r2SCAN run on YBe2B4O8(BO3) (Pna21) finished: elastic shear modulus = 60.8 GPa, tensile modulus = 155 GPa, Poisson coefficient = 0.28, mass per unit volume = 3.03 g cm⁻³, K = 114 GPa, A^U = 0.30
rev-vdW-DF2 run on K2O (No. 166) finished: V/N = 24.6 Å³ per atom; vs expt.: K2O (Fm-3m): volume = 22.22 Å³/atom (diffraction)
r2SCAN run on Zr6RhIn (No. 148) finished: elastic stiffness C15 = -4.6 GPa
r2SCAN run on Nb3O8 (No. 51) finished: minimum Nb–O interatomic distance = 1.89 Å